Simulation summary

trigonal WSc<sub>2</sub>O<sub>6</sub> (P321) was studied in DFT (r2SCAN), where its closest W–O contact distance equals 1.91 Å and its closest Sc–O contact distance equals 2.06 Å.
monoclinic Au<sub>2</sub>SbS<sub>2</sub> (C2/m) was studied in r2SCAN+rVV10, where its shear modulus equals 6.9 GPa, its Young's modulus equals 19.2 GPa, its Poisson's ratio equals 0.40, its volumetric mass density equals 7.95 g/cm³, its incompressibility K equals 30.0 GPa and its universal elastic anisotropy index equals 7.6.
monoclinic Al<sub>3</sub>AgCa<sub>3</sub> (C2/m) was studied in DFT (r2SCAN), where its unscreened Drude plasma energy equals 3.16 eV, its smallest eigenvalue of the unscreened plasma frequency tensor equals 2.47 eV, its ħω of the lowest plasmon equals 11.50 eV, its −ε<sub>1</sub>/ε<sub>2</sub> at 633 nm equals 0.57, its α<sub>s</sub> (opaque sample) equals 37 % and its visible light transmittance of a 10 nm film equals 35 %.
BiMnSe2Cl (C2/m) was studied in r2SCAN+rVV10, where its computed direct gap E<sub>g</sub>^dir equals 1.41 eV and its computed fundamental gap including spin–orbit effects equals 0.82 eV.
orthorhombic CrAlSe<sub>3</sub> (Cmc2<sub>1</sub>) was studied in hybrid DFT (HSE06), where its computed band gap of the monolayer equals 1.42 eV.
monoclinic InRh<sub>4</sub>Sb<sub>3</sub> (Pm) was studied in DFT (r2SCAN), where its average QTAIM charge of Rh equals -0.53 e, its average QTAIM charge of In equals 0.64 e and its average QTAIM charge of Sb equals 0.49 e.
Within DFT (LDA), monoclinic Fe<sub>9</sub>Ge (C2/m) (at a pressure of 5 GPa) is found to have a computed band gap E<sub>g</sub> of 0.00 eV.
Within DFT (r2SCAN), tetragonal CuPt<sub>5</sub>Mg<sub>4</sub> (P4/mmm) is found to have a copper electric field gradient (V<sub>zz</sub>) of -0.57 ×10²¹ V/m², a Cu-site field-gradient asymmetry parameter of 0.00, a size of the Cu NMR quadrupolar coupling C<sub>Q</sub> of 3.01 MHz and a highest Cu NQR frequency of 1.51 MHz.
GaSe2 (P1) (+1.6% uniaxial strain along [100]) was studied in SCAN, where its CBM effective mass equals 0.24 m_e.
Within DFT (PBEsol), monoclinic Al<sub>8</sub>Pt<sub>4</sub>RhIr (P2/m) is found to have a density of states within about 0.4 eV of the Fermi energy of 0.162 states/eV per atom, an isotropic shear modulus μ (Hill approximation) of 92.74 GPa, a Young's modulus E in the Hill approximation of 237.1 GPa, a Poisson's ratio (Hill) of 0.278, a longitudinal sound speed in the polycrystalline material of 5.444 km s⁻¹ and a speed of sound (shear waves, polycrystal) of 3.018 km s⁻¹.
Within r2SCAN+rVV10 shifted to the HSE06 gap, Rb2Y2PuS6 (C2/m) is found to have a computed onset–gap separation (E<sub>onset</sub> − E<sub>gap</sub>) of 0.11 eV, a photon energy hν at the 10 per micron onset of direct absorption of 3.19 eV, a direct optical absorption coefficient α at λ = 589 nm of 0.00 per μm and a maximum theoretical PV efficiency for a 0.5-micrometer-thick absorber (direct absorption only) of 11.5 %.
monoclinic BiGdSr<sub>2</sub>O<sub>6</sub> (P2<sub>1</sub>/c) was studied in DFT (r2SCAN), where its energy separation to the next valence band of the same spin equals 0.03 eV.
Within DFT (r2SCAN), tetragonal FeTaHf<sub>2</sub> (P4/mmm) is found to have a plasma energy ħω_p of 4.77 eV, a square root of the mean-square Fermi velocity of 4.58 ×10⁵ m/s, a resistivity–mean free path product (ρλ) of 10.3 ×10⁻¹⁶ Ω m², a plasma frequency along the direction where it is lowest of 3.57 eV, a maximum Drude plasma frequency of 5.26 eV and a resistivity–mean free path product along the best axis of 8.60 ×10⁻¹⁶ Ω m².
Within r2SCAN+rVV10 shifted to the HSE06 gap, triclinic C<sub>13</sub>H<sub>11</sub>Cl<sub>2</sub>NO<sub>2</sub>S (P-1) is found to have a refractive index in the long-wavelength limit of 1.80, an electronic contribution to the dielectric constant of 3.25, an index of refraction at 589 nm of 1.85, a long-wavelength refractive-index anisotropy of 0.332, a 589 nm birefringence of 0.372 and a constringence of 23.
Tm on Zn's site in MgZn2Te3 (Cc) (site 4a at 0.0 0.25 0.5, in the growth that favours it most) was studied in r2SCAN+rVV10 with HSE06 band edges, where its defect formation energy with E<sub>F</sub> halfway between the VBM and CBM equals 1.44 eV.
Within DFT (r2SCAN), tetragonal Ru<sub>2</sub>SrAs<sub>2</sub> (I4/mmm) is found to have a per-atom electron population of the occupied Ru(4d) states of 7.5, a barycentre of the filled part of the Ru 4d band referenced to the Fermi energy of -2.49 eV, a per-atom electron population of the occupied As(4s) states of 1.6, a barycentre of the filled part of the As 4s band referenced to the Fermi energy of -11.91 eV, a per-atom electron population of the occupied As(4p) states of 3.6 and a barycentre of the filled part of the As 4p band referenced to the Fermi energy of -4.26 eV.
the monoclinic Al<sub>4</sub>Mg<sub>2</sub>Sr<sub>3</sub>(110) surface (C2/m) (8.8 Å slab) was studied in HISS, where its computed band gap E<sub>g</sub> equals 0.00 eV.
Within DFT (r2SCAN), monoclinic Zn<sub>3</sub>Cu<sub>2</sub>Ba<sub>2</sub> (C2/m) is found to have a volume per atom of 22.7 A^3/atom.
Within DFT (r2SCAN), hexagonal Sn<sub>2</sub>Zn<sub>3</sub>CuPt (P6<sub>3</sub>/mmc) is found to have a shear modulus of 37.9 GPa, a Young's modulus of 101 GPa, a Poisson's ratio of 0.33, a volumetric mass density of 9.34 g/cm³, an incompressibility K of 101 GPa and a universal elastic anisotropy index of 0.31.
In the lab, unstrained BN (hexagonal, P63/mmc) shows a highest zone-centre phonon of 1370 cm⁻¹ (Lorentz oscillator parameters from literature infrared data). Within DFT (r2SCAN), w-boron nitride (-4.5% [11-20] uniaxial strain) (remark: without LO-TO splitting) is found to have an ω<sub>max</sub>(Γ) of 1173 cm⁻¹.
orthorhombic BeCaNaSi<sub>2</sub>O<sub>6</sub>F (P2<sub>1</sub>2<sub>1</sub>2<sub>1</sub>) was studied in DFT (r2SCAN), where its per-atom electron population of the occupied Si(3p) states equals 0.9, its DOS-weighted average of E − E<sub>VBM</sub> over occupied Si 3p states equals -4.04 eV, its per-atom electron population of the occupied O(2p) states equals 5.2, its DOS-weighted average of E − E<sub>VBM</sub> over occupied O 2p states equals -2.26 eV, its per-atom electron population of the occupied F(2p) states equals 5.7 and its DOS-weighted average of E − E<sub>VBM</sub> over occupied F 2p states equals -2.98 eV.
Holes in ceria (cerium(IV) oxide) (Fm-3m) was studied in r2SCAN+SOC, where its Seebeck coefficient (1e+18 cm⁻³ doping, 900 K) equals 900 uV/K, its Seebeck coefficient (1e+19 cm⁻³ doping, 900 K) equals 702 uV/K, its Seebeck coefficient (1e+20 cm⁻³ doping, 900 K) equals 504 uV/K and its Seebeck coefficient (1e+21 cm⁻³ doping, 900 K) equals 307 uV/K.
Within r2SCAN+U, triclinic Fe<sub>8</sub>O<sub>9</sub> (P-1) is found to have a formation energy of -1.48 eV/atom.
monoclinic URb<sub>2</sub>Sb<sub>2</sub>S<sub>6</sub> (C2/m) was studied in r2SCAN+rVV10, where its closest U–S contact distance equals 2.68 Å, its closest Sb–S contact distance equals 2.72 Å and its closest Rb–S contact distance equals 3.32 Å.